crystal, symmetry, method, result, measured
CuZn3Se4, #215, DFT (r2SCAN), E_hull 49 meV/atom; cohesive energy E_c 2.94 eV/atom; density of states at the Fermi energy 0.49 per eV per atom; Sommerfeld constant without mass enhancement 9.28 mJ/(mol K²); D_calc 5.41 g/cc, -
HfNi14Ga, #123, DFT (r2SCAN), E_hull 63 meV/atom; cohesive energy E_c 4.78 eV/atom; density of states at the Fermi energy 1.08 per eV per atom; Sommerfeld constant without mass enhancement 40.6 mJ/(mol K²); D_calc 9.89 g/cc; E_form (SOC) -0.132 eV/atom, -
AuSn5As4, #139, DFT (r2SCAN), E_hull 37 meV/atom; cohesive energy E_c 3.17 eV/atom; density of states at the Fermi energy 0.40 per eV per atom; Sommerfeld constant without mass enhancement 9.5 mJ/(mol K²); D_calc 7.66 g/cc; E_form (SOC) -0.046 eV/atom, -
HfZrBiAs, #186, DFT (r2SCAN), E_hull 0.0 meV/atom; cohesive energy E_c 5.15 eV/atom; density of states at the Fermi energy 0.26 per eV per atom; Sommerfeld constant without mass enhancement 2.44 mJ/(mol K²); D_calc 10.09 g/cc; E_form (SOC) -0.841 eV/atom, -
NbNiTe2, #14, r2SCAN+rVV10, E_hull 0.0 meV/atom; cohesive energy E_c 4.67 eV/atom; density of states at the Fermi energy 0.44 per eV per atom; Sommerfeld constant without mass enhancement 4.16 mJ/(mol K²); D_calc 7.41 g/cc; E_form (SOC) -0.487 eV/atom, -
Sc2Rh2Ga3Ge, #8, DFT (r2SCAN), E_hull 40 meV/atom; cohesive energy E_c 4.74 eV/atom; density of states at the Fermi energy 0.48 per eV per atom; Sommerfeld constant without mass enhancement 8.96 mJ/(mol K²); D_calc 7.29 g/cc, -
SrLaIn2, Pmmm, DFT (r2SCAN), E_hull 43 meV/atom; cohesive energy E_c 3.20 eV/atom; density of states at the Fermi energy 0.47 per eV per atom; Sommerfeld constant without mass enhancement 4.40 mJ/(mol K²); D_calc 5.92 g/cc, -
MgAl, Cmcm, DFT (r2SCAN), E_hull 39 meV/atom; cohesive energy E_c 2.63 eV/atom; density of states at the Fermi energy 0.37 per eV per atom; Sommerfeld constant without mass enhancement 1.74 mJ/(mol K²); D_calc 2.21 g/cc, -
CaHf2N3, #194, DFT (r2SCAN), E_hull 18 meV/atom; cohesive energy E_c 6.71 eV/atom; density of states at the Fermi energy 0.18 per eV per atom; Sommerfeld constant without mass enhancement 2.58 mJ/(mol K²); D_calc 9.74 g/cc; E_form (SOC) -1.839 eV/atom, -
Fe3Ge, #59, DFT (r2SCAN), E_hull 71 meV/atom; cohesive energy E_c 4.47 eV/atom; density of states at the Fermi energy 0.47 per eV per atom; Sommerfeld constant without mass enhancement 4.44 mJ/(mol K²); D_calc 8.08 g/cc, -
SrAg4Au2, Cmmm, DFT (r2SCAN), E_hull 39 meV/atom; cohesive energy E_c 3.17 eV/atom; density of states at the Fermi energy 0.31 per eV per atom; Sommerfeld constant without mass enhancement 5.18 mJ/(mol K²); D_calc 10.29 g/cc; E_form (SOC) -0.301 eV/atom, -
Ba2PdGa2, #12, DFT (r2SCAN), E_hull 74 meV/atom; cohesive energy E_c 3.31 eV/atom; density of states at the Fermi energy 0.69 per eV per atom; Sommerfeld constant without mass enhancement 8.20 mJ/(mol K²); D_calc 5.89 g/cc, -
SmRu2CP, #63, DFT (r2SCAN), E_hull 0.0 meV/atom; density of states at the Fermi energy 0.30 per eV per atom; Sommerfeld constant without mass enhancement 3.60 mJ/(mol K²); D_calc 8.82 g/cc, -
Y2Ir7B3, #191, DFT (r2SCAN), E_hull 34 meV/atom; cohesive energy E_c 7.05 eV/atom; density of states at the Fermi energy 0.47 per eV per atom; Sommerfeld constant without mass enhancement 13.2 mJ/(mol K²); D_calc 14.96 g/cc; E_form (SOC) -0.647 eV/atom, -
WCoPt2, #139, DFT (r2SCAN), E_hull 105 meV/atom; cohesive energy E_c 6.17 eV/atom; density of states at the Fermi energy 0.80 per eV per atom; Sommerfeld constant without mass enhancement 7.52 mJ/(mol K²); D_calc 18.46 g/cc; E_form (SOC) -0.144 eV/atom, -
SrRhGa, #129, DFT (r2SCAN), E_hull 0.0 meV/atom; cohesive energy E_c 4.06 eV/atom; density of states at the Fermi energy 0.21 per eV per atom; Sommerfeld constant without mass enhancement 1.50 mJ/(mol K²); D_calc 6.02 g/cc, -
Mg2Zn7, #166, DFT (r2SCAN), E_hull 32 meV/atom; cohesive energy E_c 1.61 eV/atom; density of states at the Fermi energy 0.25 per eV per atom; Sommerfeld constant without mass enhancement 5.31 mJ/(mol K²); D_calc 5.87 g/cc, -
CoNiSb4, P2/m, DFT (r2SCAN), E_hull 33 meV/atom; cohesive energy E_c 3.41 eV/atom; density of states at the Fermi energy 0.26 per eV per atom; Sommerfeld constant without mass enhancement 3.72 mJ/(mol K²); D_calc 8.09 g/cc; E_form (SOC) -0.144 eV/atom, -
VFe2, #139, DFT (r2SCAN), E_hull 0.0 meV/atom; cohesive energy E_c 4.79 eV/atom; density of states at the Fermi energy 0.41 per eV per atom; Sommerfeld constant without mass enhancement 2.91 mJ/(mol K²); D_calc 7.33 g/cc, -
LaCu2GaSi, #107, DFT (r2SCAN), E_hull 11 meV/atom; cohesive energy E_c 4.40 eV/atom; density of states at the Fermi energy 0.37 per eV per atom; Sommerfeld constant without mass enhancement 4.35 mJ/(mol K²); D_calc 6.82 g/cc, -
BaPtIn2Sn, #107, DFT (r2SCAN), E_hull 0.0 meV/atom; cohesive energy E_c 3.89 eV/atom; density of states at the Fermi energy 0.42 per eV per atom; Sommerfeld constant without mass enhancement 5.00 mJ/(mol K²); D_calc 8.35 g/cc; E_form (SOC) -0.727 eV/atom, -
SrNi2As2, #139, DFT (r2SCAN), E_hull 0.0 meV/atom; cohesive energy E_c 4.10 eV/atom; density of states at the Fermi energy 0.63 per eV per atom; Sommerfeld constant without mass enhancement 7.45 mJ/(mol K²); D_calc 6.46 g/cc, "Sommerfeld coefficient 8.7 mJ/(mol K²) (from 0.7 to 3 K, from the heat capacity, on a single crystal)"
Sc6RhZn3, #11, DFT (r2SCAN), E_hull 44 meV/atom; cohesive energy E_c 3.83 eV/atom; density of states at the Fermi energy 0.62 per eV per atom; Sommerfeld constant without mass enhancement 14.6 mJ/(mol K²); D_calc 4.91 g/cc, -
La2NpHfN4, #10, DFT (r2SCAN), E_hull 7 meV/atom; cohesive energy E_c 6.38 eV/atom; density of states at the Fermi energy 0.39 per eV per atom; Sommerfeld constant without mass enhancement 7.44 mJ/(mol K²); D_calc 10.12 g/cc; E_form (SOC) -1.669 eV/atom, -
CuNi2O4, #227, r2SCAN+U, E_hull 28 meV/atom; density of states at the Fermi energy 0.63 per eV per atom; Sommerfeld constant without mass enhancement 10.36 mJ/(mol K²); D_calc 5.98 g/cc, -
TaRh2Cu, #225, DFT (r2SCAN), E_hull 0.0 meV/atom; cohesive energy E_c 6.18 eV/atom; density of states at the Fermi energy 0.23 per eV per atom; Sommerfeld constant without mass enhancement 2.20 mJ/(mol K²); D_calc 13.21 g/cc; E_form (SOC) -0.498 eV/atom, -
Sr2CuAsN, #11, DFT (r2SCAN), E_hull 59 meV/atom; cohesive energy E_c 3.85 eV/atom; density of states at the Fermi energy 0.41 per eV per atom; Sommerfeld constant without mass enhancement 4.80 mJ/(mol K²); D_calc 4.96 g/cc, -
SnVSe2, #194, DFT (r2SCAN), E_hull 134 meV/atom; cohesive energy E_c 3.88 eV/atom; density of states at the Fermi energy 0.42 per eV per atom; Sommerfeld constant without mass enhancement 3.92 mJ/(mol K²); D_calc 6.02 g/cc; E_form (SOC) -0.625 eV/atom, -
Mg2Pt4Cu3, #12, DFT (r2SCAN), E_hull 59 meV/atom; cohesive energy E_c 4.67 eV/atom; density of states at the Fermi energy 0.31 per eV per atom; Sommerfeld constant without mass enhancement 6.57 mJ/(mol K²); D_calc 13.25 g/cc; E_form (SOC) -0.439 eV/atom, -
Ti6SiAs2, #189, DFT (r2SCAN), E_hull 0.0 meV/atom; cohesive energy E_c 5.17 eV/atom; density of states at the Fermi energy 0.31 per eV per atom; Sommerfeld constant without mass enhancement 6.66 mJ/(mol K²); D_calc 5.41 g/cc, -
Pd3Ag, Pm-3m, DFT (r2SCAN), E_hull 10 meV/atom; cohesive energy E_c 3.82 eV/atom; density of states at the Fermi energy 0.96 per eV per atom; Sommerfeld constant without mass enhancement 9.04 mJ/(mol K²); D_calc 11.48 g/cc, -
Ti3CSe, #63, DFT (r2SCAN), E_hull 0.0 meV/atom; cohesive energy E_c 5.86 eV/atom; density of states at the Fermi energy 0.43 per eV per atom; Sommerfeld constant without mass enhancement 5.05 mJ/(mol K²); D_calc 5.64 g/cc, -